Simulation summary

francium tin chloride (Fr₂SnCl₄) (space group #139) by PET-MAD-S 1.6 (machine-learned potential) => ΔHf -1.81 eV atom⁻¹
Sr₂IrZn intermetallic (space group #160) by DFT (PBEsol) => ΔHf -0.26 eV atom⁻¹
PtPdAgSb (space group F-43m) by DFT (PBEsol) => ΔHf -0.22 eV atom⁻¹
Bi1 Hg1 O1 S1 (space group #5) by AM05 (remark: doubtful: it includes the strain energy of another functional's geometry) => ΔHf -0.60 eV atom⁻¹
B1 tantalum(IV) carbide by r²SCAN+rVV10 => ΔHf -0.72 eV atom⁻¹ [experiment: formation enthalpy = -146.5 kJ/mol (298 K)]
Ga1 Ni1 Pd1 Si1 Sr1 (space group #28), SL with (m, n) = (2, 2) by HSE06 hybrid DFT => ΔHf -0.64 eV atom⁻¹
Ge11 N16 Sn1 (space group #6) by r²SCANh => ΔHf -0.13 eV atom⁻¹
Fe₆CoAl intermetallic (space group #123) by r2SCAN meta-GGA => ΔHf -0.14 eV atom⁻¹
potassium scandium niobium oxide (KSc₂NbO₆) (space group #146) by MACE-MPA-0 (machine-learned potential) => ΔHf -3.06 eV atom⁻¹
Pd₂AuIn₄ intermetallic (space group #12) by AM05 (remark: doubtful: it includes the strain energy of another functional's geometry) => ΔHf -0.34 eV atom⁻¹
LaRh4Ir2 (space group I4/mmm) by r2SCAN meta-GGA => ΔHf -0.28 eV atom⁻¹
InSnS2 (space group P-1) by r²SCAN+rVV10 => ΔHf -0.50 eV atom⁻¹
ScNi intermetallic (space group #221) by DFT (PBE) => ΔHf -0.51 eV atom⁻¹ [experiment: formation enthalpy = -89.3 kJ/mol (by direct synthesis calorimetry)]
C₁₈H₂₀CuN₆O₈ (space group #2) by r²SCAN+rVV10 => ΔHf -0.36 eV atom⁻¹
aluminum titanium nitride (AlTi₄N₅) (space group #166) by r2SCAN meta-GGA => ΔHf -1.82 eV atom⁻¹
Cs3Bi2 (space group C2/c) by r²SCAN+rVV10 => ΔHf -0.53 eV atom⁻¹
magnesium mercury oxide (MgHgO₂) (space group #166) by r2SCAN meta-GGA => ΔHf -1.69 eV atom⁻¹
francium potassium niobium oxide (FrK₂NbO₄) (space group #121) by HSE06 hybrid DFT => ΔHf -2.22 eV atom⁻¹
Sc2SbTe (space group R3m) by r²SCAN+rVV10 => ΔHf -1.19 eV atom⁻¹
Ba4 I1 P2 (space group #166) by r²SCAN+rVV10 => ΔHf -1.41 eV atom⁻¹
cubic double perovskite strontium nickel tungstate by r²SCAN+U => ΔHf -2.62 eV atom⁻¹
As1 Hf2 P1 (space group #160) by r2SCAN meta-GGA => ΔHf -1.30 eV atom⁻¹
tungsten ruthenium carbide (W₂RuC) (space group #164) by r2SCAN meta-GGA => ΔHf 0.05 eV atom⁻¹
gadolinium nickel rhodium silicide (Gd₃Ni₂Rh₂Si₄) (space group #71) by r2SCAN meta-GGA => ΔHf -0.98 eV atom⁻¹